{"compound": "tetragonal Cs2Na2Mg4SbAs3", "space_group": "I4mm", "system": "(001) in-plane biaxial strain of -2.4%", "method": "B1WC", "computed band gap [eV]": 1.55}
{"compound": "chalcopyrite MgSiAs2", "system": "vacancy on the arsenic sublattice (VAs)", "method": "DFT-HSE06", "acceptor ionization energy (-/0) [eV]": 1.01, "acceptor level (-/0) below Ec [eV]": 0.79}
{"compound": "tetragonal Sc4AgIn3", "space_group": "P4/mmm", "method": "DFT-r2SCAN", "remark": "metallic, and in good metals electrons carry most of the heat", "bulk-to-shear modulus ratio": 2.08, "longitudinal acoustic velocity [km/s]": 4.51, "transverse elastic wave velocity vt [km/s]": 2.44, "mean sound speed [km/s]": 2.72, "Debye temp. [K]": 290, "glass limit of κ_lat [W m⁻¹ K⁻¹]": 0.67}
{"compound": "tetragonal Ca2Pt4AgGa3", "space_group": "P-4m2", "method": "DFT-r2SCAN", "n(Ga 4p) per atom summed over filled states": 2.4, "band center ε_4p − EF of occupied Ga states [eV]": -3.52}
{"compound": "tetragonal Ga2SiSe", "space_group": "I-42d", "system": "p-type carriers", "method": "r2SCAN + spin-orbit coupling", "S at carrier concentration 1e+18 cm⁻³ and T = 300 K [μV/K]": 518, "S at carrier concentration 1e+19 cm⁻³ and T = 300 K [μV/K]": 328, "S at carrier concentration 1e+20 cm⁻³ and T = 300 K [μV/K]": 167, "S at carrier concentration 1e+21 cm⁻³ and T = 300 K [μV/K]": 60}
{"compound": "tetragonal Sr2RhPt3Sn4", "space_group": "P-4m2", "method": "DFT-r2SCAN", "N(EF) with SOC [per eV per atom]": 0.56}
{"compound": "orthorhombic CdFe2O4", "space_group": "Imma", "method": "DFT-r2SCAN", "cell volume per atom [Å^3/atom]": 11.6}
{"compound": "ScIrGe", "space_group": "P4/nmm", "method": "DFT-r2SCAN", "n(Ge 4p) per atom summed over filled states": 3.1, "band center ε_4p − EF of occupied Ge states [eV]": -3.61}
{"compound": "rhombohedral Tl4HoEr3S8", "space_group": "R-3m", "method": "r2SCAN+rVV10", "density-of-states mass of conduction electrons [mₑ]": 1.4, "effective conduction band density of states (300 K) [cm^-3]": 4.3e+19, "splitting between the lowest and second-lowest conduction bands [eV]": 0.02, "mh [mₑ]": 0.36, "DOS effective mass m*_DOS (holes) [mₑ]": 0.41, "Nv at 300 K [cm^-3]": 6.6e+18}
{"compound": "tetragonal Sc2IrCo", "space_group": "P4/mmm", "method": "N12", "density of states within about 0.2 eV of the Fermi energy [states/eV per atom]": 0.388, "average electron speed at the Fermi level [10⁵ m/s]": 4.739, "spin polarization around the Fermi energy [%]": 36.86, "highest spin moment of any atom [μB]": 0.400, "μ_orb of the most magnetic element [μB]": 0.012}
{"compound": "CdCl2", "space_group": "R-3m", "system": "on the r2SCAN+rVV10 structure", "method": "mBJ", "computed band gap [eV]": 5.62, "experiment": "band gap 6.4 eV (single crystal, near-normal-incidence reflectance)"}
{"compound": "amorphous Si55B37Al8 oxide", "method": "r2SCAN+rVV10", "remark": "a learned potential made the glass", "material density [g/cm3]": 2.208, "Young's modulus [GPa]": 52.097, "mean cationic coordination number ⟨CN⟩": 3.631, "mean bond length ⟨d⟩ [Å]": 1.552, "ΔEf [eV/atom]": -2.826}